DFT results

With r²SCAN, we obtain for Zr3InC2 (P63/mmc) an imaginary part of the interband dielectric function at 0.5 eV of 36, an imaginary part of the interband dielectric function at 0.75 eV of 28, an imaginary part of the interband dielectric function at 1 eV of 21, an imaginary part of the interband dielectric function at 1.25 eV of 17, an imaginary part of the interband dielectric function at 1.5 eV of 18 and an imaginary part of the interband dielectric function at 2 eV of 19.

Calculations on Co2GaSr (#194) with r²SCAN yield a width of the hyperbolic region of 0.61 eV and an absorptive part ε2 of the interband dielectric function averaged from 800 to 2500 nm of 14.

With r²SCAN, we obtain for the (210) surface of NiIr3Si2 (P-4m2) (no spin) an electron work function of 5.04 eV.

Calculations on n-type carriers in Heusler Fe2SiTi with r2SCAN+SOC (remark: The undoped crystal's own electrons and holes change the coefficient by 10 μV/K or more up to 10¹⁸ per cm³ at 600 K and up to 10²⁰ at 900 K, and the second set's often at heavier doping and lower temperature too. Those values, of which some even have their sign reversed, hang on the gap, and on giving electrons and holes the same relaxation time) yield a maximum PF/τ at 300 K of 47 ×10¹⁰ W/(m K² s), a maximum PF/τ at 600 K of 73 ×10¹⁰ W/(m K² s) and a maximum PF/τ at 900 K of 82 ×10¹⁰ W/(m K² s).

Calculations on InLiO6Si2 (#15) (at T = 600 K) with r²SCAN yield a median free path ℓ of the phonons that carry heat of 16 nm, a median vg of heat-carrying phonons of 3.6 km s⁻¹ and a median τ of heat-carrying phonons of 4.3 ps.

Calculations on α-OPb (#129) with evGW0@r2SCAN yield a theoretical minimum vertical band gap of 2.677 eV. In experiments on it, the smallest direct gap is 2.84 eV (300 K, optical absorption).

Calculations on Cu2MgZn4 (#139) with r²SCAN yield a Fermi-level DOS projected onto Cu 3d orbitals (per eV per Cu atom) of 0.081 and a Fermi-level DOS projected onto Zn 3d orbitals (per eV per Zn atom) of 0.006.

Calculations on SbPS4 (P-1) with r2SCAN+rVV10 yield an E_form of -0.32 eV/atom.

With r2SCAN+rVV10, we obtain for a film of tetragonal Hf3Ge (110) on hexagonal Mg (0001) a work of separation (WoS) of 2.37 J m⁻², a shortest distance across the interface of 2.97 Å and a junction contact potential of 0.02 eV.

Calculations on C16H12I2N4 (#14) with r2SCAN+rVV10 yield a nearest-neighbour bond length d(C–H) of 1.08 Å, a nearest-neighbour spacing d(N–N) of 1.26 Å, a nearest-neighbour bond length d(C–N) of 1.33 Å, a nearest-neighbour spacing d(C–C) of 1.38 Å and a nearest-neighbour bond length d(C–I) of 2.11 Å.

With r²SCAN, we obtain for Sr2Cu2Al3 (C2/m) a cell volume per atom of 21.7 Å³ per atom.

With r2SCAN+rVV10, we obtain for the TiN (001)/Mn5Si3-type Ti5Si3 (10−10) interface an interfacial cleavage energy of 1.99 J m⁻², a work of adhesion (capped at twice the metal surface energy) of 1.99 J m⁻², a contact angle θ of 83 deg and an interface distance d_int of 2.29 Å.

With r²SCAN, we obtain for K2O3Zr (#62) an ε_inf of 2.94, a vibrational part of the static dielectric constant of 5.62, a refractive index n of 1.71, an optical birefringence of 0.125, a reflectance in the transparent region below the gap of 0.069 and an electronic polarizability volume of 10.0 Å³ per formula unit.

Calculations on Cd substituting for Pt in L12 Pt3Sn (Pm-3m) (1 in 24) with GGA-PBEsol yield a substitution energy of 0.58 eV.

Calculations on AgMo7 (#123) with r²SCAN yield a lattice parameter a of 6.300 Å, a c-axis length of 3.192 Å, a calculated density of 10.21 g/cm^3 and a mean nearest-neighbour distance of 2.710 Å.

Calculations on SSe3Zr2 (#2) with HSE06+D3(BJ) yield a theoretical VBM–CBM gap of 1.05 eV.